Calculated properties

Compound, Symmetry, System, Functional, Remark, Result, measured
RhAs, Pnma, -, PBE, -, shear modulus 61 GPa; Young's modulus 163 GPa, -
ZrTi2C3, No. 139, in the unit cell of Ti2VC3, LDA (VWN), -, calculated band-gap energy 0.00 eV, -
ZnPb2TeO6, No. 148, -, HSE06, -, calculated minimum direct band gap 3.50 eV; calculated E_gap with SO coupling 2.80 eV, -
As2STe2, -, 2D slab, PBE+D3, doubtful, electron affinity 5.21 eV, -
Fe2LaSi2, No. 139, -, r²SCAN, -, volume magnetization μ_0M 0.00 T; magnitude of the spin polarization at the Fermi level 0.0 %, -
Cs3KCl4, P4/mmm, -, r2SCAN+rVV10, -, calculated density 3.73 g/cm^3; energy relative to competing phases 25 meV atom⁻¹; cohesive energy (E_coh) 3.37 eV atom⁻¹, -
HgCuAuI4, No. 16, -, PBE, -, direction-averaged hole mass m_h (harmonic mean) 0.421 m_0; G_VRH 6.86 GPa; aggregate Young's modulus Y (VRH) 17.93 GPa, -
B2 TiRu, Pm-3m, +1% biaxial strain in the (001) plane, PBE, -, calculated band-gap energy 0.00 eV, "unstrained TiRu (B2, Pm-3m): band gap 0 eV (a metal, no gap)"
N2H8BeF4, No. 62, -, r2SCAN+rVV10, -, calculated band-gap energy 7.51 eV, -
PtMnO4, No. 109, -, r2SCAN+U, -, calculated density 8.63 g/cm^3, -
Ni4KSe4, No. 65, "u: 9.5, j: 1.08, double counting: fixed, kelvin: 600", "PBEsol+DMFT at 600 K with U = 9.5 eV, J = 1.08 eV and a fixed double counting, paramagnetic", -, "DMFT bandgap E_g in the PM phase 0.0 eV; effective mass enhancement from dynamical mean-field theory 1.8; γ per formula unit (DMFT) 50.6 mJ/(mol K²); largest long-time local moment (z component, paramagnetic DMFT) 0.3 Bohr magnetons; largest DMFT instantaneous local moment m_inst along the spin quantisation axis 1.09 Bohr magnetons", -
HfSSe, -, sheet, LDA, -, electron affinity 5.30 eV, -
LiNbO3-type LiOsO3, R3c, -, PBEsol, -, calculated density 8.365 g/cm^3; mean nearest-neighbour (NN) spacing 1.927 Å; cell length a 5.045 Å; cell parameter along the c axis 13.25 Å; avg. NN distance at the Os site (6 neighbors) 1.946 Å, "a = 5.046, c = 13.239 Å (10 K, neutron powder diffraction)"
Pt2Mo5Nb, No. 115, -, LDA+SOC, -, average DOS within approximately ±0.2 eV of the Fermi level 1.105 states/eV per atom, -
PtNiCuS3, No. 115, -, r²SCAN, -, net magnetization 0.00 μ_B/atom, -
ordered K0.25Na0.75Cl, No. 221, -, r2SCAN+rVV10, -, static dielectric constant ε_0 6.7, -